rhombohedral KO3I / DFT-r2SCAN / mean atomic volume 17.6 Å³ per atom [measured: KO3I (P1): volume = 17.78 Å³/atom (diffraction)]
CaIn2I8 (space group C2/m) / r2SCAN+rVV10 / average net Bader charge per Ca atom 1.52 e / average net Bader charge per In atom 1.15 e / average net Bader charge per I atom -0.48 e
Ta8AlGaGe2 (space group P422), (001) plane strained biaxially by -2.4% / DFT-HSE06 / theoretical band-gap energy 0.00 eV
ML bismuth oxybromide on a titanium disulfide electrode / r2SCAN+rVV10 with HSE06 band edges (remark: this method failed a lab check: a barrier's change between two contacts, against spectra) / Schottky barrier Φp 2.06 eV